Calculated properties

According to r2SCAN+rVV10, NbBS (space group P-3m1, no. 164) has a formation energy from the elements of -1.06 eV atom⁻¹.
According to PBE, ordered InSb0.75P0.25 (space group P-43m, no. 215) (remark: doubtful: it includes the strain energy of another functional's geometry) has a formation energy referenced to the F-43m phases of InP and InSb of 35.44 meV atom⁻¹.
At the PBE level, ScNiGe (space group Pnma, no. 62) shows a net magnetization of 0.00 μB/atom.
At the HSE06 level, CsYTe2 (space group R3m) shows a calculated band-gap energy of 2.05 eV.
According to phonons alone in PBEsol, at 300 K, with spin-orbit coupling, NaMg2Pd2Pt (space group P4/mmm, no. 123) has a phonon contribution to the electrical resistivity at 300 K, including spin-orbit effects of 3.51 μΩ cm and an electron mean free path λ at 300 K (with SOC) of 39.6 nm.
At the r2SCAN level, Mn5O8 (space group C2/m, no. 12) shows a volumetric mass density of 5.00 g/cm³, a decomposition energy (negative if stable) of -11 meV atom⁻¹ and an energy of cohesion of 5.06 eV atom⁻¹. Measurements on it find a density of 4.85 g/cm³ (monoclinic, 293 K).
At the r2SCANh level, antifluorite K2Te shows a calculated lowest direct bandgap of 3.233 eV.
According to r2SCAN, KSc(CO3)2 (space group R-3, no. 148) has a V/N of 12.8 Å^3/atom.
At the r2SCAN+rVV10 level, NaMn2AsTe (space group P3m1, no. 156) shows a volumetric mass density of 4.65 g/cm³, a decomposition energy (negative if stable) of 37 meV atom⁻¹ and an energy of cohesion of 3.36 eV atom⁻¹.
At the PBE0@PBE level, rock-salt KI shows a calculated band-gap energy of 5.73 eV. Experiment gives it a band gap of 6.3 eV (direct).
According to an optimally tuned hybrid with spin-orbit coupling, TlGe2IBr4 (space group I4/mcm, no. 140) has a calculated band-gap energy of 2.62 eV.
According to CHGNet 0.3.0 (machine-learned potential), LiZnN (space group F-43m) (-0.8% biaxial strain in the (110) plane) has a lowest zone-center optical phonon frequency (negative if imaginary) of 252.9 cm⁻¹.
At the r2SCAN level, BiMg2AlO6 (space group R3, no. 146) shows a volumetric mass density of 5.94 g/cm³ and an energy of cohesion of 4.96 eV atom⁻¹.
At the LDA level, β-LiPb shows a calculated band-gap energy of 0.00 eV.
At the HSE06 level, beta-HfMo2O8 (space group C2/c) shows a calculated band-gap energy of 4.38 eV.
According to r2SCAN+rVV10, CsPb2ClF4 (space group R-3m, no. 166) has a V/N of 22.7 Å^3/atom.
At the r2SCAN+rVV10 level, NaCuTe (space group P4/nmm, no. 129) shows a volumetric mass density of 5.37 g/cm³, a decomposition energy (negative if stable) of 30 meV atom⁻¹ and an energy of cohesion of 3.16 eV atom⁻¹.
According to r2SCAN, CuVI3 (space group P63/m) has a highest magnetic moment on any atom of 2.63 μB, a magnetization of 0.00 T and a FM stabilisation energy against the most favourable competing order of -63 meV per magnetic atom.
At the r2SCAN level, CsCl-type YZn ((001) biaxial strain, ε = -1%) shows a density of states within about 0.2 eV of the Fermi energy of 0.903 states/eV per atom, a mean magnitude of the group velocity on the Fermi surface of 3.751 10⁵ m/s, a Drude plasma energy ħω_p averaged over directions of 4.478 eV, an unscreened plasma energy in the basal plane of 4.417 eV, a free-carrier plasma energy in the c direction of 4.599 eV and a ρ_0λ averaged over transport directions of 11.31 10⁻¹⁶ Ω m².
According to PBEsol, antifluorite Li2S (space group Fm-3m) (at 10 GPa) (remark: without LO-TO splitting) has a top zone-centre optical mode of 475 cm⁻¹. In the lab, Li2S (Fm-3m) at ambient pressure shows a highest zone-centre phonon of 373 cm⁻¹ (powder, Raman spectroscopy).
At the r2SCAN, averaged at 300 K level, TlSr2NbO6 (space group P2_1/c, no. 14) shows a ⟨m_h*⟩ of 2.12 mₑ.
According to r2SCAN, ZnTa2S4 (space group Pnnm) has a formation energy from the elements of -1.10 eV atom⁻¹.
According to r2SCAN, Ca3FeRhO6 (space group R-3c, no. 167) has a volumetric mass density of 4.79 g/cm³, a decomposition energy (negative if stable) of 15 meV atom⁻¹ and an energy of cohesion of 5.42 eV atom⁻¹.
At the r2SCAN, of the electrons alone, at long wavelengths level, Nd8Ti8O19Se9 (space group Pm, no. 6) shows a real part of the refractive index of 2.680 and a double refraction of 0.240.